First-principles data

CrY2S4 (Pca2_1) was studied in DFT (r2SCAN), where its Ps equals 8.7 μC/cm², its upper-bound estimate of the polarization reversal barrier Eb equals 2.4 meV per atom, its upper bound on the polar well depth equals 0.7 meV per atom, its upper limit on the intrinsic ferroelectric switching field Esw equals 7.8 MV/cm and its nonpolar reference energy per atom above the polar state equals 0.7 meV per atom. Within DFT (r2SCAN), the (111) surface of Heusler Ru2MnGa (Fm-3m) (ending in half a plane of Ga over Ru) is found to have a displacement of surface gallium atoms away from the middle of the slab of -0.09 Å. Within HSE06 + spin-orbit coupling, GaSb/In0.75Al0.25As0.5Sb0.5 on InP0.6875Sb0.3125(001) is found to have a conduction band offset Ec(In0.75Al0.25As0.5Sb0.5) − Ec(GaSb) of -0.339 eV, a valence band offset Ev(GaSb) − Ev(In0.75Al0.25As0.5Sb0.5) of 0.288 eV, a calculated Eg(GaSb) of 0.610 eV and a calculated Eg(In0.75Al0.25As0.5Sb0.5) of 0.560 eV. Ti9Zn2Hg2N8 (P-3m1) was studied in DFT (r2SCAN), where its cell volume per atom equals 11.6 A^3/atom. IrGe4 (10-11) (P3_121) (terminated by a half layer of Ge, with Ge beneath) was studied in DFT (r2SCAN), where its avg. surface energy γs equals 0.97 J/m^2 and its average tensile surface stress (τ11 + τ22)/2 equals 1.6 N/m. Within DFT-PBEsol, AlMg2CuS4 (I-42m) is found to have a CBM effective mass of 0.22 m_0. Sc4Pt5Al (P4/mmm) was studied in DFT (r2SCAN), where its modulus of rigidity (G) equals 50.2 GPa, its Young's modulus equals 136 GPa, its ν equals 0.36, its ρ_calc equals 11.5 g cm⁻³, its K equals 158 GPa and its universal elastic anisotropy index equals 0.36. η-Mn3N2 was studied in DFT-PBEsol, where its density of states within about 0.4 eV of the Fermi energy equals 0.641 states/eV per atom and its largest atomic spin magnetic moment equals 2.443 Bohr magnetons. Experiment gives it an ordered moment of 3.4 μB (for Mn, 11 K, neutron powder diffraction). Within hybrid DFT (HSE06), TiBiAsO5 (P-1) is found to have a calculated band gap of 3.40 eV. Within r²SCAN+U+rVV10, MnAgCsCl6 (P312) is found to have a convex hull distance ΔE_hull of 109 meV per atom and a ρ_calc of 3.00 g cm⁻³. Co3MnP4 (Pm) was studied in DFT (r2SCAN), where its mean Bader basin volume V_Bader of Mn equals 9.0 Å^3, its mean Bader basin volume V_Bader of Co equals 9.5 Å^3 and its mean Bader basin volume V_Bader of P equals 13.3 Å^3. Within AM05, Hg4Se3Te (R3m) (ε_biax = -2% in the (0001) plane) is found to have a calculated band gap of 0.00 eV.